DFT results

* C54 TiSi2 (Fddd): HSE03 electronic density of states near the Fermi level (within about 0.4 eV) 0.294 states/eV per atom
* BiSb3Te6(010) surface (P2_1/m), thickness t = 6.4 Å: HISS surface IP 4.60 eV
* As2S3 (C2): DD-r2SCANH with spin-orbit coupling calculated band gap 2.25 eV; vs observed: As2S3 (monoclinic alpha (orpiment), P21/c): band gap 2.7 eV (optical absorption)
* SrCa3S4 (Cmmm): DFT (r2SCAN) rms displacement of Sr along the a axis at 298 K 0.086 angstrom, RMS atomic displacement (Sr, b axis, 298 K) 0.085 angstrom, r.m.s. amplitude of thermal vibration of Sr along the c-axis at T = 298 K 0.084 angstrom, rms displacement of Ca along the a axis at 298 K 0.091 angstrom, RMS atomic displacement (Ca, b axis, 298 K) 0.091 angstrom, r.m.s. amplitude of thermal vibration of Ca along the c-axis at T = 298 K 0.092 angstrom
* bismuth telluride (C2/m), O_Te center, 4i position, fractional coordinates 0.36, 0, 0.5: hybrid DFT (HSE06) transition level (2+/0) above E_v 0.11 eV, transition level (2+/0) below E_c 0.43 eV
* SrAcGaTiO6 (P42/mmc): PBE0 magnetization M 0.00 μB per atom
* CaNb2O4 (Pbcm), F_O center, Wyckoff 4d, x = 0.49, y = 0.64, z = 0.25: hybrid DFT (HSE06) (remark: further charges may be stable) transition level (1+/1−) above E_v 0.79 eV, transition level (1+/1−) below E_c 1.28 eV
* Ga4SnS7 (Pc), S_Sn center: r2SCAN with HSE06 band edges 0–0 transition energy for hole capture starting from charge state -1 1.78 eV, relaxation energy E_rel (hole capture, initial charge -1) 1.41 eV, average vibrational quantum for hole capture by a center of charge -1 11 meV, Huang–Rhys factor S (lower bound, hole capture, q = -1) 133.5, classical hole capture barrier from the configuration coordinate diagram (initial charge -1) 0.02 eV
* BiIn2SbO8 (Cmmm): DFT (r2SCAN) rms displacement of Bi along the a axis at 298 K 0.054 angstrom, RMS atomic displacement (Bi, b axis, 298 K) 0.074 angstrom, r.m.s. amplitude of thermal vibration of Bi along the c-axis at T = 298 K 0.051 angstrom, rms displacement of In along the a axis at 298 K 0.068 angstrom, RMS atomic displacement (In, b axis, 298 K) 0.070 angstrom, r.m.s. amplitude of thermal vibration of In along the c-axis at T = 298 K 0.055 angstrom
* La6InPb3 (Pmm2): HISS (remark: doubtful: it relaxed to a cell whose proportions differ from the given one's by over 8%) electronic density of states near the Fermi level (within about 0.2 eV) 0.694 states/eV per atom
* LaGeTeO6 (P312): DFT (r2SCAN) average volume per atom 13.7 A^3/atom
* Ge47Se53 glass (at.%): r2SCAN+rVV10 (remark: a learned potential made the glass; its conductivities tend to be high) amorphous limit of thermal conductivity (Cahill–Pohl) at 300 K 0.35 W/(m K), high-temperature amorphous limit of thermal conductivity (Cahill–Pohl) 0.36 W/(m K), longitudinal acoustic velocity 2.74 km/s, S-wave velocity 1.51 km/s
* Sr3Pd2Cu4 (C2/m): DFT (r2SCAN) density of states at the Fermi level 0.37 per eV per atom
* C8H6Cl2LiN2O5 (P-1): r2SCAN+rVV10 energy above hull (E_hull) 311 meV per atom, cohesive energy of the solid 4.86 eV/atom, calculated density 1.72 g cm⁻³
* half-Heusler ErPdBi: r2SCAN+D3 c33 150 GPa, c44 47.7 GPa, c66 47.7 GPa
* Ca3Si8P14 (P2_1/c): DFT (r2SCAN) density-of-states mass of conduction electrons 2.6 m_0, effective conduction band density of states (300 K) 1.1e+20 cm⁻³, energy separation to the next conduction band 0.00 eV, valence-band hole effective mass 0.50 m_0, effective hole mass for density of states calculations 0.82 m_0, effective density of states in the valence band at 300 K 1.9e+19 cm⁻³